Q: What does hybrid DFT (HSE06) give for RaSrCrAmO6 [C2/c]?
A: The largest magnitude of the magnetisation integrated over one Am-centred atomic sphere is 3.93 μ_B and the largest magnitude of the magnetisation integrated over one Cr-centred atomic sphere is 2.49 μ_B.

Task: estimate the hybrid DFT (HSE06) result for Ba3Cr2WO9 [P6_3/mmc].
Answer: largest magnitude of the magnetisation integrated over one Cr-centred atomic sphere 2.38 μ_B

Task: estimate the hybrid DFT (HSE06) result for SrZnMn(PO4)2 [P-1].
Answer: largest magnitude of the magnetisation integrated over one Mn-centred atomic sphere 4.18 μ_B

Q: What does hybrid DFT (HSE06) give for Na2TlTiBr6 [P1]?
A: The largest magnitude of the magnetisation integrated over one Ti-centred atomic sphere is 0.87 μ_B.

Q: What does hybrid DFT (HSE06) give for Ag2Br3Cl [Pm]?
A: The largest magnitude of the magnetisation integrated over one Ag-centred atomic sphere is 0.35 μ_B, the largest magnitude of the magnetisation integrated over one Br-centred atomic sphere is 0.29 μ_B and the largest magnitude of the magnetisation integrated over one Cl-centred atomic sphere is 0.21 μ_B.

Q: What does hybrid DFT (HSE06) give for KPbFe2I8 [P1]?
A: The largest magnitude of the magnetisation integrated over one Fe-centred atomic sphere is 3.87 μ_B and the largest magnitude of the magnetisation integrated over one I-centred atomic sphere is 0.14 μ_B.

Q: What does hybrid DFT (HSE06) give for LuFePoO6 [P-31c]?
A: The largest magnitude of the magnetisation integrated over one Fe-centred atomic sphere is 4.06 μ_B.

Q: What does hybrid DFT (HSE06) give for TlVBr2F [P4/mmm]?
A: The largest magnitude of the magnetisation integrated over one V-centred atomic sphere is 2.20 μ_B.

Task: estimate the hybrid DFT (HSE06) result for K5CrO4F2 [Amm2].
Answer: largest magnitude of the magnetisation integrated over one Cr-centred atomic sphere 0.78 μ_B

Task: estimate the hybrid DFT (HSE06) result for MgCrCl4 [C2/c].
Answer: largest magnitude of the magnetisation integrated over one Cr-centred atomic sphere 3.45 μ_B

Q: What does hybrid DFT (HSE06) give for trivanadium heptoxide [Pmmn]?
A: The largest magnitude of the magnetisation integrated over one V-centred atomic sphere is 0.69 μ_B and the largest magnitude of the magnetisation integrated over one O-centred atomic sphere is 0.11 μ_B.

Task: estimate the hybrid DFT (HSE06) result for Lu2Ir2O7 pyrochlore.
Answer: largest magnitude of the magnetisation integrated over one Ir-centred atomic sphere 0.51 μ_B
Experimentally, it has an ordered moment of 0.45 μB (pyrochlore, for Ir, neutron powder diffraction).